Ti2MoRh9 intermetallic (No. 123); r2SCAN; imaginary part of the interband dielectric function at 3 eV 29; imaginary part of the interband dielectric function at 5 eV 6.4
cobalt manganese oxide (CoMn3O8) (No. 186); r2SCAN+U; largest phonon frequency in the Brillouin zone 734 1/cm; phonon band centre 445 1/cm; θD (from mean phonon frequency) 854 K; maximum phonon gap 0 1/cm; ZPE 82.8 meV/atom; constant-volume specific heat capacity at 298 K 0.580 J g⁻¹ K⁻¹
2H-Ag; HSE06; theoretical E_gap 0.0 eV; vs experimental value: Ag (phase not stated): band gap 0 eV (a metal, no gap)
Ti2Mn2CoIrGe2 (No. 115); r2SCAN; C11 398 GPa; C12 138 GPa; C13 150 GPa; C33 395 GPa; C44 129 GPa; C66 122 GPa
CuAlP2S6 (No. 146), at 300 K; r2SCAN+rVV10; median group speed of heat-carrying modes in the direction of poorest heat conduction 1.8 km s⁻¹; median phonon lifetime (heat-carrying modes, minimum-κ direction) 17 ps
FeIr2Al8 (Immm); r2SCAN; abs(m_spin) on Fe (SOC) 1.90 μ_B
silver gallium bismuth sulfide (Ag3GaBi3S8) (No. 166), neutral Ag antisite on the S site (AgS) (6-fold site), 30-atom cell; r2SCAN+D3(BJ)-ATM; DOS near EF (about ±0.4 eV) 0.220 states/eV per atom
MgAl2O4 (Pmn21); r2SCAN; bulk modulus 99 GPa; vs experimental value: MgAl2O4 (normal spinel, Fd-3m): bulk modulus 191 GPa (powder)
MoTeSe/GaS vdW heterojunction; HSE06 with r2SCAN's spin-orbit shift; theoretical band gap Eg of the bottom layer 3.297 eV; theoretical band gap Eg of the top layer 1.592 eV
europium silicide (EuSi2) (No. 141); r2SCAN+U; mean combined spin moment of each Eu atom and the polarization it induces 6.99 μ_B
P63/mmc Cr2AlC(0001) on R3m InSe(0001), fit 2; r2SCAN+rVV10; shortest interatomic distance across the interface 2.37 angstrom; interfacial dipole shift -0.557 eV
ScTi3 intermetallic (No. 194), Lu substituting for Sc (LuSc), 1 in 6; r2SCAN; a 6.096 angstrom; c lattice constant 4.723 angstrom; mean distance between the dopant and its 12 nearest neighbours 3.042 angstrom; relative variation of the volume per atom 0.796 %
chromium zinc gallium carbide (Cr4ZnGaC2) (No. 187); r2SCAN; mean atomic volume 12 Å³ per atom
silver magnesium fluoride (AgMg2F5) (No. 63); r2SCAN; energy above hull (E_hull) 51 meV/atom; E_coh 4.46 eV atom⁻¹; volumetric mass density 4.22 g/cc
delafossite CuGaO2 (No. 166), hole-type charge carriers; r2SCAN+SOC (remark: The undoped crystal's own electrons and holes change the coefficient by 10 μV/K or more up to 10¹⁸ per cm³ at 900 K, and the second set's often at heavier doping and lower temperature too. Those values hang on the gap, and on giving electrons and holes the same relaxation time. r2SCAN usually makes a gap too narrow. HSE06 gives these bands a gap of 2.43 eV); thermopower S with 1e+18 carriers/cm³ at 300 K 800 μV K⁻¹; thermopower S with 1e+19 carriers/cm³ at 300 K 602 μV K⁻¹; thermopower S with 1e+20 carriers/cm³ at 300 K 404 μV K⁻¹; thermopower S with 1e+21 carriers/cm³ at 300 K 206 μV K⁻¹
Hg2SnGeAs4 (I-4); r2SCAN+rVV10; reflectance at a wavelength of 450 nm 40 %; reflectance at a wavelength of 550 nm 37 %; reflectance at a wavelength of 633 nm 41 %; reflectance at a wavelength of 650 nm 42 %
LaCuOSe (No. 129); GW (G0W0 from r2SCAN); Z factor at the valence band edge 0.74; Z factor at the conduction band edge 0.80
Co4Ni3 intermetallic (No. 176); r2SCAN; magnetic moment per atom 1.3 μB per atom
ZnAl2Se2S2 (C2); r2SCAN; mean energy of the longitudinal polar phonons 42 meV
Y2NBi (No. 129); r2SCAN; lowest zone-center optical phonon frequency (negative if imaginary) 51.19 1/cm
copper indium aluminum selenide (Cu2InAlSe4) (No. 82), -0.75% biaxial strain in the (001) plane; TASK; theoretical E_gap 1.2 eV
Ir2Rh2Cu intermetallic (No. 8), at 20 GPa; AM05; theoretical E_gap 0.0 eV
3R-MoSe2 (R3m), -2% uniaxial strain along [11-20]; LDA (remark: without LO-TO splitting); highest Γ-point phonon frequency 350 1/cm; vs experimental value: MoSe2 (monolayer, P63/mmc): highest zone-centre phonon 355.1 cm⁻¹ (monolayer, 4 K, near-resonant Raman)
Ba3ZnSi3 (Imm2); r2SCAN; CIE 1976 lightness 69; CIELAB a* -1; CIELAB b* (+ yellow, − blue) -2; CIELAB chroma C* 2